{"compound": "LuCr2VS6", "space_group": "R-3", "method": "r2SCAN+rVV10", "density [g/cm³]": 4.57, "energy above competing phases [meV/atom]": 28, "cohesive energy [eV/atom]": 4.94}
{"compound": "LiCu3SeS", "space_group": "P21", "method": "HSE06", "calculated band gap [eV]": 1.23}
{"compound": "tantala (Ta₂O₅)", "space_group": "Cmmm", "method": "CHGNet 0.3.0 (machine-learned potential)", "volume [Å³ per atom]": 14.1, "experimental value": "Ta2O5 (Pmmm): volume 12.73 Å³/atom (diffraction)"}
{"compound": "η-CMn₃Mo₃", "system": "double counting: fixed, kelvin: 600", "method": "PBEsol+DMFT at 600 K with a fixed double counting, paramagnetic", "paramagnet's gap by DMFT [eV]": 0.0, "mass enhancement by DMFT": 2.3, "electronic heat capacity coefficient γ by DMFT, per formula unit [mJ/(mol K²)]": 36.2, "lasting local moment by DMFT [μB]": 1.4, "instantaneous local moment by DMFT [μB]": 2.51}
{"compound": "AgBr₂Cl₄Cs₂Pb", "space_group": "I4/mmm", "method": "r2SCAN+rVV10", "density [g/cm³]": 4.63, "energy above competing phases [meV/atom]": 14, "cohesive energy [eV/atom]": 3.11, "states at Fermi level [per eV per atom]": 0.13}
{"compound": "TaSeBr", "space_group": "P-1", "system": "no spin", "method": "r2SCAN", "volume [Å³ per atom]": 25.4}
{"compound": "ZrTe3", "space_group": "P21/m", "method": "r2SCAN+rVV10", "share of sunlight that a flat surface absorbs [%]": 57, "plasmonic quality −ε1/ε2 at 633 nm": 0.00, "reflectance at 633 nm [%]": 40, "transmittance of daylight through a film 10 nm thick [%]": 47, "contrast of the reflectance between polarisations at 633 nm [points]": 29, "mean ε2 of the transitions between bands from 800 to 2500 nm": 15.1}
{"compound": "TaTiSi", "space_group": "P3m1", "method": "PBEsol", "lowest optical phonon at the zone centre (negative if imaginary) [cm⁻¹]": 56.91}
{"compound": "CaCuO₂", "space_group": "P4/mmm", "system": "10 GPa", "method": "PET-OMAD-S (machine-learned potential)", "volume [Å³ per atom]": 10.7}
{"compound": "CsCl-type ruthenium aluminide", "system": "-0.75% (111) biaxial strain", "method": "PBE", "density of states within about 0.2 eV of the Fermi level [states/eV per atom]": 0.801, "mean Fermi velocity [10⁵ m/s]": 5.502, "Drude plasma energy (mean over directions) [eV]": 7.785, "Drude plasma energy (in the basal plane) [eV]": 7.817, "Drude plasma energy (along c) [eV]": 7.721, "resistivity times mean free path, ρλ (mean over directions) [10⁻¹⁶ Ω m²]": 5.577}
{"compound": "Li3Sb", "space_group": "Fm-3m", "system": "+1.6% uniaxial strain along [110], other dimensions held", "method": "PBE", "calculated band gap [eV]": 0.63, "experimental value": "unstrained Li3Sb (β, Fm-3m): band gap 1.25 eV"}
{"compound": "2H-barium nickelate", "space_group": "P6₃/mmc", "method": "r2SCAN+U", "density [g/cm³]": 6.13, "energy above competing phases [meV/atom]": -70}
{"compound": "Ra2MnNbO6", "space_group": "I4/mmm", "method": "PBEsol", "width W of the frontier d bands [eV]": 1.57, "strongest hopping in the frontier d bands [eV]": 0.137, "spread of the frontier d orbitals' levels [eV]": 0.56}
{"compound": "tungsten telluride (WTe₂)", "system": "two-dimensional structure, uniaxially strained in-plane by -1.6%, normal to a shortest lattice vector", "method": "HSE06@PBE", "remark": "doubtful: the step to a band edge, which was taken from another method's bands, may not hold here", "calculated band gap [eV]": 1.70}
{"compound": "F₂LuNPSb", "space_group": "Pmm2", "system": "1/1 superlattice", "method": "PBEsol", "remark": "doubtful: it includes the strain energy of another functional's geometry", "formation energy [eV per atom]": -1.64}
{"compound": "Co3Si", "space_group": "P63/mmc", "system": "double counting: fixed, kelvin: 600", "method": "PBEsol+DMFT at 600 K with a fixed double counting", "magnetic ions' share of the states at the poorer edge of the gap by DMFT, taken as 0 if there is no gap or a wide band sets it [%]": 0.0, "mean lasting moment of the Co atoms by DMFT [μB]": 0.4}
{"compound": "sodalite-type Al₆O₁₂Sr₄Te", "method": "r2SCAN with independent particles and HSE06's gap, where absorption reaches 1 per μm", "photon energy at which absorption reaches 1 per μm [eV]": 3.79}
{"compound": "Au₃Fe₄K₃O₆", "space_group": "C2", "method": "r2SCAN", "density [g/cm³]": 6.21}
{"compound": "C15 TaV₂", "system": "2 GPa", "method": "PBE", "calculated band gap [eV]": 0.00, "experimental value": "TaV2 (C-15, Fd-3m) at ambient pressure: band gap 0 eV (a metal, no gap)"}
{"compound": "F₅K₃Mg", "space_group": "P4/mmm", "method": "r2SCAN", "formation energy [eV per atom]": -3.29}
{"compound": "ordered Sr₀.₅Ca₀.₅Mo₀.₅W₀.₅O₄", "space_group": "I4̄", "system": "+3% (001) biaxial strain", "method": "HSE06@PBE", "calculated smallest direct gap [eV]": 5.588}
{"compound": "B4P3N", "space_group": "P-43m", "method": "PBE", "remark": "doubtful", "mean electronic relative permittivity": 9.137, "long-wavelength refractive index (mean over directions)": 3.023}
{"compound": "(100)-oriented BGeLiO₄ surface", "space_group": "I4̄", "method": "r2SCAN+rVV10", "surface semilocal ionisation energy [eV]": 9.38, "surface semilocal electron affinity [eV]": 3.88}
{"compound": "magnesium ferrite (MgFe₂O₄)", "space_group": "R3m", "method": "r2SCAN+U", "formation energy [eV per atom]": -2.08, "experimental value": "MgFe2O4 (magnesioferrite, Fd-3m): formation enthalpy -1441.5 kJ/mol (298.15 K)"}